Computed values

HSE06 gives O vacancy in Pb2B2O5 (space group P1) (site 1a at 0.9 0.43 0.41) (remark: further charges may be stable) a charge-state transition level (2+/0) referenced to the VBM of 2.45 eV, a charge-state transition level (2+/0) under the CBM of 1.31 eV, a charge-state transition level (0/2-) referenced to the VBM of 3.35 eV and a charge-state transition level (0/2-) under the CBM of 0.41 eV.
r2SCAN+U gives TiBO3 (space group C2/c) a mean atomic volume of 9.5 Å³/atom. Experiment gives TiBO3 (R-3c) a volume of 9.42 Å³/atom (diffraction).
r2SCAN+rVV10 predicts that cubic NaF (100) deposited on rhombohedral RbPrSe2 (10-14) has an ideal work of separation (W_sep) of 0.401 J/m², a shortest interatomic distance across the interface of 2.51 Å and an interface dipole (ID) of -1.15 eV.
r²SCAN gives CaInGa6 (space group Pmm2, orthorhombic) a size of the In NMR quadrupolar coupling CQ of 57.5 MHz and a max. NQR freq. (In) of 9.30 MHz.
r2SCAN+rVV10 predicts that Bi2TeSe2 (space group R3m) (at 300 K) has a v_median of heat carriers along the axis of largest κ of 1.1 km/s and a median τ of heat-carrying phonons along the κ_max direction of 21 ps.
r²SCAN gives EuBi2O4I (space group P4/mmm, tetragonal) an average on-site force constant of Eu of 192 N/m, an average on-site force constant of Bi of 190 N/m, an average on-site force constant of O of 137 N/m and an average on-site force constant of I of 41 N/m.
DD-RSH-CAM gives the Ga_Ge defect in Ge7Si25 (space group P1, triclinic) (Wyck. 1a, frac. coords. 1.0 0.99 0.25) a charge-state transition level (0/-) referenced to the VBM of 0.03 eV and a charge-state transition level (0/-) under the CBM of 0.97 eV.
r2SCAN+SOC predicts that free carriers (electrons) in Ba5Sb3F (space group I4/mcm, tetragonal) (remark: The undoped crystal's own electrons and holes change the coefficient by 10 μV/K or more up to 10¹⁸ per cm³ at 900 K, and the second set's often at heavier doping and lower temperature too. Those values hang on the gap, and on giving electrons and holes the same relaxation time. r2SCAN usually makes a gap too narrow. HSE06 gives these bands a gap of 0.95 eV) has a maximum PF/τ at 300 K with a Seebeck coefficient of at least 100 μV/K in magnitude of 11 ×10¹⁰ W/(m K² s).
r2SCAN+rVV10 predicts that MgInSb (space group Pnma) has a mean atomic volume of 27.8 Å³/atom.
r²SCAN gives AgCuSn2S4 (space group Fmm2, orthorhombic) a plasma frequency ωp of 2.88 eV, a vF,rms of 7.49 ×10⁵ m/s, an electrical resistivity times electron MFP of 49.2 ×10⁻¹⁶ Ω m², a lowest Drude plasma frequency of 0.96 eV, a maximum plasma energy ħω_p of 4.75 eV and a resistivity–mean free path product along the best axis of 19.1 ×10⁻¹⁶ Ω m².
r2SCAN+SOC predicts that holes in KHSeO3 (space group P-1) has an absolute Seebeck coefficient S(T = 900 K) at doping level N = 1e+18 cm⁻³ of 791 uV/K, an absolute Seebeck coefficient S(T = 900 K) at doping level N = 1e+19 cm⁻³ of 592 uV/K, an absolute Seebeck coefficient S(T = 900 K) at doping level N = 1e+20 cm⁻³ of 394 uV/K and an absolute Seebeck coefficient S(T = 900 K) at doping level N = 1e+21 cm⁻³ of 192 uV/K.
r2SCAN with HSE06 band edges predicts that the V_Ge defect in GeS2 (space group I-42d, tetragonal) (remark: further charges may be stable) has a charge-state transition level (2+/0) referenced to the VBM of 0.85 eV, a charge-state transition level (2+/0) under the CBM of 2.85 eV, a charge-state transition level (0/2-) referenced to the VBM of 2.37 eV and a charge-state transition level (0/2-) under the CBM of 1.33 eV.